What is the first ionization potential of tellurium? It is 869 kJ/mol.

Tables give the first ionization potential of rhenium as 756 kJ/mol.

The first ionization potential of silicon is 787 kJ/mol.

What is the first ionization potential of bismuth? It is 703 kJ/mol.

For Lr, the first ionization potential is 479 kJ/mol.

For argon, the first ionization potential is 1521 kJ/mol.